DFT results

Task: estimate the PBEsol result for Sc9HfZr2 [Immm].
Answer: aggregate compressional wave velocity V_P 4.841 km s⁻¹, polycrystalline transverse sound velocity 2.640 km s⁻¹ and elastic Debye temperature θ_D 309.4 K

Q: What does r2SCAN give for Ti5Rh6Ge [P2/m]?
A: The net magnetic moment μ is 0.00 Bohr magnetons per atom.

Q: What does r2SCAN give for Rh5AgIn4(110) [P4/mmm] (t_film = 9.0 Å)?
A: The mean nearest-neighbor separation is 2.696 angstrom, the film thickness t from the outermost nuclear positions is 7.136 angstrom and the separation of the closest pair of atoms is 2.611 angstrom.

Task: estimate the HSEsol result for InGa4Sb5 [Imm2].
Answer: calculated energy gap 0.71 eV

Q: What does r2SCAN give for Ti3Al (trititanium aluminide) [P63/mmc]?
A: The formation energy per atom is -0.30 eV per atom.
Experimentally, it has a formation enthalpy of -100 kJ/mol.

Q: What does r2SCAN+rVV10 and r2SCAN give for Ba2MgS3 [Pnma]?
A: The electron–LO-phonon coupling constant α_e is 1.87, the E_b (electron polaron) is 63 meV, the polaron-renormalized electron effective mass is 0.70 m_0, the Fröhlich electron-phonon coupling parameter for holes is 2.91, the polaronic binding energy of a hole is 100 meV and the hole polaron effective mass is 2.5 m_0.

Q: What does HSE06 give for Ge5As2Te8 [P-3m1]?
A: The calculated E_g^dir is 0.34 eV.

Q: What does r2SCAN+rVV10 give for RbNaIrCl6 [P312]?
A: The absolute value of eQV_zz/h at the sodium nucleus is 1.24 MHz, the highest NQR transition frequency for Na is 0.620 MHz, the electric field gradient V_zz at Cl is 21.6 ×10²¹ V/m², the quadrupole asymmetry parameter for chlorine is 0.20, the absolute value of eQV_zz/h at the chlorine nucleus is 42.8 MHz and the highest NQR transition frequency for Cl is 21.5 MHz.

Q: What does r2SCAN give for Ba2Zn5Si [Cmcm]?
A: The PDOS(E_F) of barium 5d orbitals per eV per atom of Ba is 0.89, the PDOS(E_F) of zinc 3d orbitals per eV per atom of Zn is 0.006 and the PDOS(E_F) of silicon 3p orbitals per eV per atom of Si is 0.43.

Task: estimate the r2SCAN+rVV10 result for D03 Fe3Si (110)/cubic Co3O4 (110).
Answer: minimum interfacial distance 1.92 angstrom and interface dipole Δ -0.41 eV

Task: estimate the r2SCAN result for CuCoMn4S8 [F-43m].
Answer: net magnetic moment μ 0.86 Bohr magnetons per atom

Q: What does r2SCAN+rVV10 give for HgZn3Se3Te [Pmm2] (remark: doubtful: it includes the strain energy of another functional's geometry)?
A: The formation energy per atom is -0.58 eV per atom.

Q: What does r2SCAN give for Cu2HgSiS4 [I-42m] (temp. 300 K)?
A: The lattice thermal conductivity κ_L in the a direction is 1.7 W/m-K, the lattice thermal conductivity along the b axis is 1.7 W/m-K and the c-axis phonon thermal conductivity k_ph is 0.96 W/m-K.

Q: What does GW (G₀W₀@r2SCAN) give for Y4N2S3 [C2/m]?
A: The calculated energy gap is 2.69 eV.

Q: What does r2SCAN+rVV10 give for C14H24AuKN2O6S2 [P-1]?
A: The B/G ratio is 2.50, the longitudinal speed of sound is 3.06 km s⁻¹, the v_t is 1.56 km s⁻¹, the average speed of sound is 1.75 km s⁻¹, the Debye temperature θ_D is 241 K and the minimum lattice thermal conductivity is 0.73 W/m-K.

Q: What does r2SCAN give for La2Ni7 [R-3m]?
A: The normalized volume derivative of the magnetic moment, (V/M)(dM/dV) is 2.37 and the hydrostatic bulk modulus is 130 GPa.

Task: estimate the r2SCAN result for Cu3Zn7 [C2/m].
Answer: plasma energy 9.09 eV, RMS Fermi velocity 14.1 ×10⁵ m/s, ρ·λ 8.60 ×10⁻¹⁶ Ω m², plasma frequency along the direction where it is lowest 8.86 eV, largest principal value of ω_p 9.22 eV and best-axis ρλ 8.30 ×10⁻¹⁶ Ω m²

Task: estimate the r2SCAN+rVV10 result for B1 ErAs (100)/cubic GaP (100) (remark: this method failed a lab check: work of separation).
Answer: W_sep 0.76 J/m²

Task: estimate the r2SCAN with spin–orbit coupling result for positive charge carriers (holes) in C3H4KN7O [P21] (remark: The holes are so heavy that they may hop rather than move in bands, which the calculation assumes).
Answer: Seebeck coefficient S at T = 600 K and doping concentration 1e+18 cm⁻³ 778 uV/K, Seebeck coefficient S at T = 600 K and doping concentration 1e+19 cm⁻³ 579 uV/K, Seebeck coefficient S at T = 600 K and doping concentration 1e+20 cm⁻³ 381 uV/K and Seebeck coefficient S at T = 600 K and doping concentration 1e+21 cm⁻³ 181 uV/K

Task: estimate the r2SCAN result for Ag5AuF8 [I-4].
Answer: ΔE_hull 45 meV/atom, cohesive energy (E_coh) 2.94 eV per atom, ρ_calc 7.50 g/cm^3 and SOC-corrected formation energy -1.175 eV per atom

Task: estimate the r2SCAN50 result for GaAl2BN4 [P3m1].
Answer: calculated energy gap 7.80 eV

Q: What does PBEsol give for Cr3Ru7 [C2/m]?
A: The formation energy per atom is 0.12 eV per atom.

Q: What does r2SCAN with HSE06 band edges give for the Li_i defect in Li2MgSi [P-43m]?
A: The (0/+) charge transition level above the VBM is 0.48 eV and the (0/+) charge transition level below the CBM is 0.02 eV.

Task: estimate the r2SCAN result for the H_i defect in CoPt2 [I41/amd].
Answer: interstitial hydrogen binding energy -0.20 eV, effective volume of one added hydrogen atom 3.3 Å^3, change in total cell magnetisation on addition of one hydrogen atom 0.06 μB and net moment loss −ΔM on addition of one H atom -0.06 μB

Q: What does HSE12s give for V2Ru(0001) [P-3m1] (t_film = 13.3 Å)?
A: The E_vac − E_F is 4.05 eV.

Task: estimate the HSE06 result for the (S_Ge + S_Ge) complex in Ge (germanium).
Answer: binding energy E_b (positive = bound) for (S_Ge-S_Ge)[2+] formed from S_Ge[+] + S_Ge[+] 2.10 eV

Task: estimate the r2SCAN with HSE06 band edges result for the Mg_Li defect in spodumene (LiAlSi2O6) (at the defect's most favorable μ limit).
Answer: ΔE_f(q = +1) with the Fermi energy at the VBM -4.14 eV and ΔE_f(q = -1) with the Fermi energy at the VBM 9.04 eV

Task: estimate the r2SCAN+rVV10 result for Sr8Sb5Br [I-4].
Answer: formation energy per atom -1.42 eV per atom

Task: estimate the r2SCAN+rVV10 result for Cs4La3SmSe8 [R-3m].
Answer: ΔE_hull 3 meV/atom and ρ_calc 5.11 g/cm^3

Task: estimate the r2SCAN+rVV10 result for Ag3CuCl4 [I-42m].
Answer: formation energy per atom -0.60 eV per atom

Task: estimate the r2SCAN with HSE06 band edges result for the GaN (10-10)/AuGa interface (remark: this method failed its lab check).
Answer: Schottky barrier to the conduction band 1.03 eV and Schottky barrier to the valence band 2.13 eV

Task: estimate the r2SCAN with HSE06 band edges result for Ca vacancy in CaZnF4 [I41/a].
Answer: number of unpaired electrons per defect of charge +1 1, number of unpaired electrons per defect of charge 0 0.00 and number of unpaired electrons per defect of charge -2 0.00